AgBi3O2(PO4)2 [P1], Bi on Ag's site
functional: r2SCAN with HSE06 band edges
remark: further charges may be stable
(2+/1+) thermodynamic transition level above the valence band edge: 2.61 eV
(2+/1+) thermodynamic transition level below the conduction band edge: 1.12 eV

SbTi [P213]
functional: r²SCAN
intraband plasma frequency: 3.44 eV
√⟨v_F²⟩: 4.09 ×10⁵ m/s
product of resistivity and mean free path: 17.6 ×10⁻¹⁶ Ω m²

amorphous B37N31Si17H15 at 2.636 g/cm³
functional: r2SCAN+rVV10
remark: a learned potential made the glass; this method failed its lab check; its conductivities tend to be low
600 K thermal conductivity by the Allen-Feldman (AF) method: 1.61 W m⁻¹ K⁻¹

YGeSe [P4/nmm]
functional: r²SCAN
elastic constant C11: 160 GPa
elastic constant C12: 45.6 GPa
elastic constant C13: 42.7 GPa
elastic constant C33: 121 GPa
elastic constant C44: 35.4 GPa
elastic constant C66: 74.2 GPa

HgIn4P4Se [R3m]
functional: MACE-MPA-0 (machine-learned potential)
cell volume per atom: 27.4 Å³/atom

La2Pt3Zn [Fmmm]
functional: r²SCAN
mean imaginary dielectric constant ε₂ due to interband transitions at wavelengths of 800 to 2500 nm: 26

(0001)-oriented Y3Si5 contact on (111)-oriented silicon, with selenium substituted for silicon at the interface, 1.3×10¹⁴ atoms/cm²
functional: HSE
remark: a lone dopant may differ; an idealized interface; the same calculation in r2SCAN failed its lab check
ΔE_seg (bulk Si → interface): -1.77 eV
energy to transfer the dopant from the Y3Si5 interior to the interface: 0.95 eV
partitioning energy (bulk Y3Si5 minus bulk Si): -2.73 eV
change in electron barrier height upon doping: -0.05 eV

CuInHfSe3 [Cmcm]
functional: r²SCAN
a-axis hole effective mass: 0.44 mₑ
mh* (∥ c): 0.66 mₑ
hole effective mass along the b axis: 1.4 mₑ

alpha-quartz O2Si [P3221], C–F complex (C_Si–F_O)
functional: r²SCAN
binding energy Eb for (C_Si-F_O)^{1+} from C_Si^{0} + F_O^{1+} (positive means attraction): 2.19 eV
binding energy Eb for (C_Si-F_O)^{1-} from C_Si^{0} + F_O^{1-} (positive means attraction): 1.08 eV

Mo3Si4Tm2 [P21/c]
functional: r²SCAN
bulk modulus K: 171 GPa

Al2Fe3Ge [P-3m1]
functional: r²SCAN
remark: doubtful
net spin moment: 0.19 Bohr magnetons per atom

film of AgCd2GaS4(010) (Pmn21) on CdS(10-10) (P63mc)
functional: r2SCAN+rVV10
work of separation (WoS): 1.03 J m-2
shortest interatomic distance across the interface: 2.53 Å
interfacial dipole shift: 0.12 eV

ZnAs2 [P-3m1]
functional: r²SCAN
cell volume per atom: 18.9 Å³/atom
expt.: ZnAs2 (P21/c): volume = 23.29 Å³/atom (diffraction)

FrAg3S2 [P-3m1]
functional: r²SCAN
lowest zone-center optical phonon frequency (negative if imaginary): 41.61 cm^-1

Y6Zn23C [Fm-3m]
functional: r²SCAN
reflectance at 450 nm: 61 %
reflectance at 550 nm: 55 %
reflectance at 633 nm: 58 %
reflectance at 650 nm: 58 %

InAs(110) (F-43m)/Li3N(10-10) (P6/mmm) interface
functional: r2SCAN+rVV10 with HSE06 band edges
valence-band offset (InAs minus Li3N): -0.324 eV
conduction-band offset (InAs minus Li3N): -2.04 eV

ordered Sn0.5Si0.125Ge0.375 [R3m], [0001] axis strained uniaxially by +1.5%
functional: GGA-PBEsol
theoretical electronic band gap: 0.00 eV

amorphous Si0.65La0.35O0.856N0.646
functional: r2SCAN+rVV10
remark: a learned potential made the glass
harmonic specific heat at 500 K: 0.576 J/(g K)
harmonic specific heat at 600 K: 0.607 J/(g K)

LaZnSi2 [I41/amd]
functional: r²SCAN
C_abs/V of a small sphere in water (400–700 nm): 14 μm²/μm³
C_abs/V of a small sphere in water (700–1350 nm): 4.0 μm²/μm³

Fe3Pt [P4/mmm]
functional: GGA-PBEsol
cell volume per atom: 12.4 Å³/atom
expt.: Fe3Pt (Pm-3m): volume = 14.49 Å³/atom (diffraction)

LiAlTe2 [I-42d]
functional: r2SCAN+rVV10
lithium phonon band centre: 304 cm^-1
aluminum phonon band centre: 285 cm^-1
tellurium phonon band centre: 96 cm^-1

Fd-3m ZnAl2O4(100) on Immm K2PtS2(011)
functional: r2SCAN+rVV10
work of separation (WoS): 1.06 J m-2
shortest interatomic distance across the interface: 2.24 Å

Ag2Br8CaCe [P2/m]
functional: r2SCAN+SOC
bandgap (r2SCAN, SOC included): 0.24 eV

O19Ta6Te2 [P63/m]
functional: r2SCAN+rVV10
ionization potential of the 2D sheet: 5.73 eV
E_vac − E_CBM (monolayer): 2.10 eV
vertical distance between the top and bottom atoms of a layer: 9.51 Å
lattice strain on going from bulk to free-standing monolayer: 0.0 %
bulk interlayer spacing: 10.29 Å

SrMg8Ag4 [I4/mmm]
functional: r²SCAN
elastic constant C11: 99.4 GPa
elastic constant C12: 20.0 GPa
elastic constant C13: 29.2 GPa
elastic constant C33: 98.9 GPa
elastic constant C44: 12.1 GPa
elastic constant C66: 14.6 GPa

RbSc(SeO3)(SeO4) [R-3m]
functional: r²SCAN
energy separation between the two highest valence bands: 0.01 eV

Zr3Al3C5 [P63/mmc]
functional: Meep, on r2SCAN
WGP extinction ratio at 365 nm: 22.6 dB
optical transmission through the wire-grid polarizer (WGP) at 365 nm: 68 %

Al2O12W3 [Pbcn]
functional: r²SCAN
theoretical electronic band gap: 5.03 eV

Cs2TlVSe4 [I-42m], at 0.5 GPa
functional: GGA-PBEsol
lowest zone-center optical phonon frequency (negative if imaginary): 32.93 cm^-1
average electronic part of the relative permittivity: 6.208
zero-frequency electronic refractive index (directional average): 2.492

ScTaC [Pmmn]
functional: r²SCAN
colour parameter L*: 73
CIELAB a*: 4
CIE b*: 7
C* value in CIELAB color space: 9

Au2InSb2Sn [R3m]
functional: HSE
lowest zone-center optical phonon frequency (negative if imaginary): 34.51 cm^-1

HgNa2S2 [Pbca]
functional: r2SCAN+rVV10
net spin moment: 0.00 Bohr magnetons per atom